Computed values

compound  symmetry  system  theory  result  observed
chalcopyrite ZnSnP2  I-42d  -  r²SCAN with independent particles and r²SCAN's gap  electronic permittivity by independent particles 10.84; spread of the onset of absorption between polarisations 0.02 eV  electronic permittivity 8.08 (chalcopyrite, 300 K)
Hf₂TiCN₂  #164  constrained to the Hf₂ZrCN₂ lattice  PBEsol  resistivity times mean free path, ρλ (along c) 12.09 10⁻¹⁶ Ω m²  -
YGa₂  #191  -  PBEsol  volume 20.2 Å³ per atom  volume 21.10 Å³/atom (diffraction)
PtZnGe  #62  -  PBEsol  magnetic moment 0.00 μB per atom  -